Calculated properties

an estimate of Ce³⁺'s light (PBEsol ΔSCF and a learned potential's force constants, scaled to measurement) run on KGdAc2O4I2 in P4/mmm finished: estimated photon energy of 5d → 4f emission from trivalent cerium = 1.96 eV
an estimate of Ce³⁺'s light (r2SCAN+U ΔSCF and a learned potential's force constants, scaled to measurement) run on potassium yttrium pyrophosphate in P2_1/m, #11 finished: estimated photon energy of 5d → 4f emission from trivalent cerium = 3.79 eV
an estimate of Ce³⁺'s light (PBEsol ΔSCF and a learned potential's force constants, scaled to measurement) run on La3Si6N11 in P4bm, #100 finished: estimated photon energy of 5d → 4f emission from trivalent cerium = 2.31 eV
an estimate of Ce³⁺'s light (PBEsol ΔSCF and a learned potential's force constants, scaled to measurement) run on CaY(BO3)(CO3) in P2/c, #13 finished: estimated photon energy of 5d → 4f emission from trivalent cerium = 3.40 eV